ordered InTe$_{0.5}$Se$_{0.5}$, freestanding sheet by PBEsol+D3(BJ) (remark: doubtful) -> electron affinity 4.14 eV
HMnPd$_2$ (I$\bar{4}$m2) by r²SCAN -> average volume per atom 12.1 Å³/atom
ordered Hg$_{0.5}$Zn$_{0.5}$I$_2$ (C2/c) by HSE06 -> calculated direct gap E$_g$^dir 2.54 eV, calculated E$_g$ (with SOC) 2.21 eV
F$_6$K$_2$NaRh (Fm$\bar{3}$m) by r²SCAN -> formation energy from the elements -2.65 eV/atom
hexagonal B$_2$Mg, (11$\bar{2}$0)-plane biaxial strain: -2.4%, cell clamped out of plane by PBEsol -> electrical resistivity at 300 K 4.8 μΩ·cm [observed: unstrained B2Mg (AlB2 type, P6/mmm): resistivity 10 μΩ cm (300 K, clean sample)]
Ba2ThS6 (I41/amd) by r²SCAN+rVV10 -> average volume per atom 26.2 Å³/atom [observed: Ba2ThS6 (P42/nmc): volume 26.68 Å³/atom (100 K, diffraction)]
BiS$_4$Sr$_2$Tl (Cmmm) by HSE06 -> calculated band-gap energy 1.06 eV
ordered In$_{0.5}$Ga$_{0.5}$Se, freestanding sheet by LAK (remark: doubtful) -> electron affinity 3.66 eV
Ba$_2$FeO$_6$W (Fm$\bar{3}$m), double counting: following, kelvin: 1200 by PBEsol+DMFT at 1200 K -> smaller of the magnetic-ion shares of the valence and conduction band edge states in DMFT, taken as 0 when no gap exists or a wide band sets it 8 %
SeS2 (C2) by r²SCAN -> crystal density 2.82 g/cm^3, decomposition energy (negative if stable) 50 meV per atom, E$_{coh}$ per atom 2.76 eV/atom
CoPW (Pnma) by r²SCAN -> average volume per atom 11.9 Å³/atom
BCaGeH (P3m1) by PBEsol -> crystal density 3.965 g/cm^3, mean nearest-neighbor separation 1.729 Å, lattice parameter along the a axis 3.658 Å, lattice constant c 4.499 Å, d$_{avg}$ (B site to first-shell neighbours) 1.278 Å
AlLiS$_4$Zn$_2$ (Pc) by r²SCAN -> crystal density 3.10 g/cm^3, decomposition energy (negative if stable) 9 meV per atom, E$_{coh}$ per atom 3.71 eV/atom
scheelite LuO$_4$V by PBEsol -> formation energy from the elements -3.02 eV/atom
hcp La (P63/mmc), at 2 GPa by r²SCAN -> average volume per atom 35.2 Å³/atom [observed: La (Fm-3m) at ambient pressure: volume 37.30 Å³/atom (diffraction)]
Na5As2H (P4mm) by r²SCAN with independent particles and r²SCAN's gap -> electronic contribution to the relative permittivity at the independent-particle level 6.48, spread in the absorption edge across light polarizations 0.89 eV
zincblende Si$_{0.5}$Ge$_{0.5}$ by optB88-vdW -> bulk modulus K 72 GPa
(10$\bar{1}$0)-oriented wurtzite GaP surface, 10.1 Å thick by HSE06@PBE -> calculated band-gap energy 2.21 eV [observed: GaP (P63mc): band gap 2.19 eV (nanostructure, film, 10 K, photoluminescence excitation)]
InAu2Sb (P-6m2) by PET-MAD-S 1.6 (machine-learned potential) -> G$_{VRH}$ 24.86 GPa, polycrystalline Young's modulus (Hill) 67.89 GPa, stiffness matrix element C11 115.4 GPa, stiffness matrix element C12 79.72 GPa, stiffness matrix element C13 56.41 GPa, stiffness matrix element C33 140.5 GPa
LiFeS2 (I222) by r²SCAN -> calculated band-gap energy 1.16 eV
CsPbTaO5 (C2/m) by r²SCAN -> crystal density 7.19 g/cm^3, E$_{coh}$ per atom 5.30 eV/atom
Cs2CaHfO4 (I-4) by HSE06 -> calculated direct gap E$_g$^dir 4.84 eV
ordered Hg$_{0.5}$Zn$_{0.5}$S (P3m1) by PBEsol+D3(BJ) -> hole conductivity effective mass (directional harmonic mean) 0.187 m_0
B$_2$Zr (Cmmm) by PBE -> average volume per atom 10.3 Å³/atom [observed: B2Zr (P6/mmm): volume 10.18 Å³/atom (diffraction)]